We ran DFT-r2SCAN on orthorhombic PtIrCsSiAs (C2221) and found that its magnetic moment is 0.00 μB per atom.
We ran r2SCAN + spin-orbit coupling on electron carriers in monoclinic Li5SbO5 (C2/m) and found that its Seebeck coefficient at 900 K and a carrier concentration of 1e+18 cm⁻³ is -564 μV/K, its Seebeck coefficient at 900 K and a carrier concentration of 1e+19 cm⁻³ is -367 μV/K and its Seebeck coefficient at 900 K and a carrier concentration of 1e+20 cm⁻³ is -181 μV/K.
When tetragonal La2SbO (P4/nmm) is calculated with r2SCAN with the coupling to phonons, the linear specific heat coefficient at the r2SCAN level is 7.64 mJ/(mol K²).
We ran r2SCAN + spin-orbit coupling on electron carriers in monoclinic Ca3SrBa2Te6 (C2/m) and found that its largest ratio of power factor to scattering time at room temperature is 10 ×10¹⁰ W/(m K² s), its largest ratio of power factor to scattering time at 600 K is 28 ×10¹⁰ W/(m K² s) and its largest ratio of power factor to scattering time at 900 K is 47 ×10¹⁰ W/(m K² s).
When rutile MgF2 (P42/mnm) (-3% biaxial strain in the (001) plane, other dimensions held) is calculated with optB88-vdW (remark: doubtful: the differences between the cells may be largely numerical noise or rounding), the wavenumber of the lowest-lying optical phonon at the Brillouin zone centre (negative if imaginary) is -63.26 cm^-1.
We ran DFT-r2SCAN on tetragonal Ti2SrBaN4 (P4mm) and found that its largest linear electro-optic coefficient is 2.37 pm/V, its (n³r)_max is 41.0 pm/V and its max. EO figure of merit n³r/εr (εr parallel to the field) is 1.88 pm/V.
When CdO (Fm-3m) (-1.6% biaxial strain in the (001) plane) is calculated with LAK, the volume per atom is 13.5 A^3/atom. As measured, unstrained CdO (Fm-3m) has a volume of 12.95 Å³/atom (diffraction).
When the neutral V_{Fe} defect (site 2 of 2) in orthorhombic PtFe2 (Pnma) (supercell of 24 atoms, under platinum-rich conditions) is calculated with PET-OMat-S (machine-learned potential), the formation energy is 1.28 eV.
When tetragonal Al4CoSc5 (P4/mmm) is calculated with DFT-r2SCAN, the CIE L* is 79, the CIELAB a* is -1, the yellowness (b*) is 2 and the CIELAB chroma C* is 2.
When triclinic Co10Sr12O27 (P1) is calculated with r2SCAN+U, the mass density is 5.13 g/cm3, the energy above the convex hull of competing phases is 42 meV per atom and the density of states at the Fermi energy is 0.13 per eV per atom.
When Ti (P6/mmm) (at 600 K) is calculated with DFT-r2SCAN, the 100 × F_cubic/F_harmonic at classical thermal displacements is 18, the % of heat-carrying phonon scattering from 4ph processes is 24 and the wave-like tunneling share of κL in percent is 2.
We ran DFT-r2SCAN on orthorhombic Al2Cu3Y (Cmmm) and found that its elastic constant C44 is 83.3 GPa, its elastic constant C55 is 70.7 GPa and its elastic constant C66 is 63.8 GPa.
When monoclinic MoWTaZr (Pm) is calculated with DFT-PBEsol, the ν (Hill average) is 0.367, the longitudinal wave speed cL in a polycrystal is 4.595 km/s, the transverse acoustic velocity vT in polycrystalline form is 2.107 km/s and the Debye temperature (elastic) is 273.9 K.
We ran DFT-HSE06 on CaNbNO2 (I4cm) and found that its highest zone-center phonon frequency of the computed cell is 964.5 cm^-1.
We ran r2SCAN + spin-orbit coupling on tetragonal Ir2MnW (P4/mmm) and found that its orbital moment of Mn for c-axis magnetisation is 0.057 μ_B and its orbital moment μL of Mn with magnetisation parallel to [110] is 0.061 μ_B.
When orthorhombic Bi4Mg2CaSrCs4 (Ama2) is calculated with DFT-r2SCAN, the formation energy from the elements is -0.75 eV/atom.